DFT results

[r2SCAN+rVV10] monoclinic Cs4P2Se9 [C2/c]: bulk modulus K = 15 GPa
[r²SCAN] tetragonal CaAu2F8 (calcium gold fluoride) [I422], at 600 kelvin: phonon frequency below which 50% of the heat is carried for a grain size of 100 nm = 41 cm^-1, phonon frequency below which 90% of the heat is carried for a grain size of 100 nm = 146 cm^-1
[r²SCAN] LiGe2N3 [Cmc21], at 300 K: lattice thermal conductivity κL of an individual 100 nm crystallite along the a axis = 16 W m-1 K-1, lattice thermal conductivity κL of an individual 100 nm crystallite along the b axis = 19 W m-1 K-1, lattice thermal conductivity along the c axis within a single 100 nm grain = 24 W m-1 K-1
[r2SCAN with spin–orbit coupling] monoclinic KTlO (potassium thallium oxide) [C2/m]: intrinsic electrical conductivity in the most conductive direction divided by the relaxation time at 900 K = 0.0014 ×10¹⁸ per Ω m s, second-highest principal conductivity over scattering time at 900 K without doping = 0.0012 ×10¹⁸ per Ω m s, electrical conductivity divided by relaxation time (undoped, third-best conducting axis, 900 K) = 0.0011 ×10¹⁸ per Ω m s
[r²SCAN] WRhPt4 [Pmmm]: reflectivity for light of wavelength 450 nm = 68 %, reflectivity for light of wavelength 550 nm = 69 %, reflectivity for light of wavelength 633 nm = 69 %, reflectivity for light of wavelength 650 nm = 69 %
[r2SCAN+rVV10] triclinic Tl2PbTcCl8 (thallium lead technetium chloride) [P-1]: average volume per atom = 27.9 A^3/atom
[r²SCAN] tetragonal intermetallic Mn3Ni4Al [I4/mmm]: principal component of the electric field gradient at the nickel site = -2.63 ×10²¹ V/m², asymmetry parameter η of the Ni EFG tensor = 0.45, Ni NQCC (absolute value) = 10.3 MHz, highest zero-field quadrupole resonance frequency of the Ni nuclei = 5.31 MHz, principal component of the electric field gradient at the aluminum site = 0.30 ×10²¹ V/m², asymmetry parameter η of the Al EFG tensor = 0.00
[HSEsol] InGa3N4 [Pmm2], at 16 GPa: theoretical electronic band gap = 2.42 eV; vs lab value: InGa3N4 (alloy, P63mc): band gap 2.55 eV (film, 105 nm, 295 K, optical transmission)
[MACE-MPA-0 (machine-learned potential)] hexagonal PtTe (platinum telluride) [P6_3/mmc]: E_form = -0.25 eV/atom
[r²SCAN] tetragonal SrIr4In2Ge4 (strontium iridium indium germanide) [I-42m]: in-plane (ab) hole effective mass = 0.43 m₀, c-axis hole mass mh,c = 0.21 m₀
[r²SCAN] orthorhombic InZn2PN4 [Pmn2_1]: E_form = -0.46 eV/atom
[r2SCAN+rVV10] tetragonal CmOAt [P4/nmm]: in-plane (ab) hole effective mass = 0.51 m₀, c-axis hole mass mh,c = 8.6 m₀
[PET-OMat-S (machine-learned potential)] cubic intermetallic TiRhCoCd [F-43m]: Debye temperature derived from elastic moduli = 330.8 K
[r²SCAN] tetragonal intermetallic Al2Y [I4/mmm]: theoretical electronic band gap = 0.00 eV; vs lab value: Al2Y (Fd-3m): band gap 0 eV (a metal, no gap)
[r²SCAN] rhombohedral intermetallic Ca2Pd7 [R-3m]: μ_0M_s = 0.032 T, Fermi-level spin polarization = -5 %
[r²SCAN] hexagonal CeK2Si3O9 [P6_3/m]: average K Bader charge = 0.89 e, average Ce Bader charge = 2.52 e, average Si Bader charge = 3.32 e, average O Bader charge = -1.58 e
[HSE06] monoclinic hafnium dioxide [P2_1/c], Ca substituting for Hf adjacent to Zr substituting for Hf (Ca_Hf–Zr_Hf): defect magnetic moment μ in the q = -2 state = 0 μ_B
[r²SCAN] orthorhombic intermetallic Sr3Pd4Sn4 [Immm]: ε2 at 0.5 eV excluding the intraband (Drude) term = 50, ε2 at 0.75 eV excluding the intraband (Drude) term = 36, ε2 at 1 eV excluding the intraband (Drude) term = 30, ε2 at 1.25 eV excluding the intraband (Drude) term = 23, ε2 at 1.5 eV excluding the intraband (Drude) term = 16, ε2 at 2 eV excluding the intraband (Drude) term = 8.2
[PET-OMAD-S (machine-learned potential)] orthorhombic ordered Sn1.5Si1.5C2 [Imm2]: average volume per atom = 15.4 A^3/atom
[r²SCAN] orthorhombic TiMnSi (titanium manganese silicide) [Pnma]: g(EF) = 0.21 per eV per atom
[r²SCAN] orthorhombic intermetallic Mn6Co5Ir [Immm]: occupation n_3d per Mn atom = 5.7, mean energy of the filled manganese 3d states measured from the Fermi level = -2.16 eV, occupation n_3d per Co atom = 7.9, mean energy of the filled cobalt 3d states measured from the Fermi level = -1.78 eV, occupation n_5d per Ir atom = 8.0, mean energy of the filled iridium 5d states measured from the Fermi level = -3.40 eV
[r²SCAN] orthorhombic intermetallic CuAg9 [Cmmm]: resistivity–mean free path product along the worst axis = 9.26 ×10⁻¹⁶ Ω m²
[r²SCAN] hexagonal Y3AgAl3Ge2 (yttrium silver aluminum germanide) [P-62m]: resistivity–mean free path product along the worst axis = 32.6 ×10⁻¹⁶ Ω m²
[SCAN] BiCu3S3 [P212121]: E_form = -0.24 eV/atom; vs lab value: formation enthalpy -209.9 kJ/mol, or -0.3108 eV/atom (powder, 298 K, EMF with solid electrolyte)
[r2SCAN+rVV10] tetragonal Ra4SnAs4 (radium tin arsenide) [P4_2/nmc]: ρ_calc = 6.49 g/cc, energy above the lowest-energy combination of other phases = 22 meV/atom, cohesive energy (E_coh) = 3.56 eV/atom
[r2SCAN+rVV10] Ta2Te3 [P21/m]: average Ta Bader charge = 1.04 e, average Te Bader charge = -0.69 e
[r²SCAN] hexagonal intermetallic CoPtNi6 [P-6m2]: net spin moment = 0.87 μ_B/atom
[PET-OMat-S (machine-learned potential)] cubic intermetallic ZrRuIrAl [F-43m]: min. optical phonon freq. at Γ (imag. as negative) = 181.8 cm^-1
[HSE06] monoclinic Nb2AgPS10 [C2/c], (100) surface plane, terminated by S over 2 S, from the bulk band edges: conduction band minimum below the vacuum level = 3.50 eV
[r2SCAN with HSE06 band edges] BaMg(CO3)2 [R-3], Mg vacancy: ZPL position for electron capture by a center of charge -1 = 4.30 eV, relaxation energy for electron capture in charge state -1 = 1.53 eV, avg. phonon energy (e⁻ capture at q = -1) = 91 meV, classical electron capture barrier for charge state -1 = 1.25 eV, emission peak energy for radiative electron capture in charge state -1 = 2.77 eV, emission bandwidth at room temperature for electron capture by a center of charge -1 = 0.91 eV
[r2SCAN+rVV10] monoclinic BaPuCl4 (barium plutonium chloride) [C2/c]: energy above the convex hull = 6 meV/atom, cohesive energy (E_coh) = 4.55 eV/atom, ρ_calc = 5.06 g/cc, E_form (SOC) = -2.637 eV/atom
[r2SCAN+rVV10] nickel disilicide (110) (Fm-3m)/aluminum antimonide (110) (F-43m): shortest distance across the interface = 2.44 Å, interface dipole potential step ΔV = 0.201 eV